{"formula": "lillianite Pb3Bi2S6", "experiment": "volume = 25.89 Å³/atom (diffraction)", "xc": "HSEsol", "mean atomic volume [A^3/atom]": 25.2}
{"formula": "YRh4CuGa2", "sg": "P4/mmm", "xc": "DFT-r2SCAN", "CIE L*": 78, "CIELAB a* (+ red, − green)": -4, "color parameter b*": 4, "colour coordinate C* (CIELAB)": 6}
{"formula": "rhombohedral scandium platinum germanide Sc4Pt3Ge", "sg": "R-3m", "xc": "DFT-r2SCAN", "DOS(E_F) (with SOC) [per eV per atom]": 0.55}
{"formula": "monoclinic barium titanium sulfide BaTi12S16", "sg": "Cm", "xc": "DFT-r2SCAN", "shortest Ti–S distance [Å]": 2.42, "shortest Ba–S distance [Å]": 3.19}